Calculated properties

compound  space group  system  functional  formation enthalpy [eV per atom]  experimental value
ε-NiIn  P6/mmm  -  r2SCAN  -0.2  formation enthalpy = -47.35 kJ/mol, or -0.2454 eV/atom (298.15 K, experimental value quoted from Schmid)
triclinic Cs3NiO2(O2)2  P-1  -  r2SCAN+U  -1.1  -
Li6In2AsP3  C2  no spin  r2SCAN  -0.7  -
tetragonal Y3ScS2  P4mm  -  r2SCAN  -1.5  -
AgCuV2Se4  I-4  -  r2SCAN+rVV10  -0.5  -
PbOs2O6  R32  -  r2SCAN  -1.1  -
hexagonal SrF2  P-62m  -  r2SCAN  -4.2  SrF2 (cubic, Fm-3m): formation enthalpy = -1217.1 kJ/mol (298 K)
rhombohedral K2Pb2O3  R32  -  HSE06  -1.2  -
tetragonal LiBa2InO4  I-4  -  r2SCAN  -2.3  -
tetragonal TiV2H4  I4/mmm  -  r2SCAN  -0.3  -
orthorhombic DyMnC2  Amm2  -  r2SCAN  -0.4  -
cubic Na5Ni3H12  Im-3m  -  PBE  -0.1  -
hexagonal Mg6PdGa2  P-62m  -  PBEsol  -0.3  -
cubic ordered Mo0.5W0.5Co2  F-43m  -  MACE-MPA-0 (machine-learned potential)  0.0  -
maslovite (BiPtTe)  -  -  r2SCAN  -0.4  -
rhombohedral DyOCl  R-3m  -  r2SCAN+rVV10  -3.5  DyOCl (P4/nmm): formation enthalpy = -986.2 kJ/mol (powder, average of published experimental values)
monoclinic In5Te6Cl3  Pm  -  r2SCAN+rVV10  -0.7  -
Mg3Fe2O5  Cm  -  r2SCAN+U  -2.4  -
monoclinic NaPb2SbS4  Cm  -  r2SCAN+rVV10  -0.7  -
monoclinic Cs2SiTe3  C2/m  no spin  PBE  -0.7  -
monoclinic KCrBr3  Cc  -  r2SCAN+U+rVV10  -1.4  -
Ag2BiInS4  P2/m  -  r2SCAN  -0.4  -
orthorhombic Sr2OsN3  Immm  -  rev-vdW-DF2  -0.6  -
Rb2MgSnO4  Pnnm  -  r2SCAN+rVV10  -2.1  -
orthorhombic ErCu4Al  Cmmm  -  r2SCAN  -0.3  -
trigonal MgSb2O6  P-31m  -  PBE  -1.7  MgSb2O6 (P42/mnm): formation enthalpy = -1733 kJ/mol (at 298 K, from the Gibbs energy and entropy)
LiCuNi2O6  R3  -  r2SCAN+rVV10  -1.1  -
orthorhombic SnSe  Pnma  -  HSE06+D3  -0.5  formation enthalpy = -92 kJ/mol (298 K)
orthorhombic HgAl2CrF8  Cmmm  -  HSE06  -3.1  -
TiTa2VC4  P4/mmm  -  MACE-MPA-0 (machine-learned potential)  -0.7  -
hexagonal Ti3GaC2  P6_3/mmc  -  r2SCAN  -0.9  -
Sb2O3  Cmc21  no spin  r2SCAN+rVV10  -1.4  Sb4O6 (phase not stated): formation enthalpy = -344 kcal/mol (298 K)